Computed values

Q: What does PET-OMAD-S (machine-learned potential) give for wurtzite beryllium telluride (BeTe)?
A: The entropy (298.15 K) is 52.84 J/(mol K).

Q: What does DFT-PBEsol give for cubic HfAu2Zn (Fm-3m)?
A: The lowest optical phonon frequency at Γ (imaginary shown as negative) is 86.77 cm-1, the average linear CTE at 300 K is 11.59 ×10⁻⁶ K⁻¹, the macroscopic Grüneisen parameter at 300 K is 2.307, the Cp (300 K) is 101.16 J/(mol K) and the entropy (298.15 K) is 191.80 J/(mol K).

Q: What does PBEsol, harmonic, at constant volume give for monoclinic Ra2AcNbO6 (C2/m)?
A: The vibrational heat capacity at 298 K from PBEsol harmonic phonon calculations is 215 J/(mol K).

Q: What does DFT-PBEsol give for InTe (Fm-3m) (at 3 GPa)?
A: The average linear CTE at 300 K is 14.24 ×10⁻⁶ K⁻¹, the macroscopic Grüneisen parameter at 300 K is 1.824, the Cp (300 K) is 50.76 J/(mol K) and the entropy (298.15 K) is 94.88 J/(mol K).
When InTe (I4/mcm) at ambient pressure is measured, the heat capacity is 50.68 J/(mol K) (298.15 K, adiabatic calorimetry) and the standard entropy is 25.26 cal/(mol K) (298 K).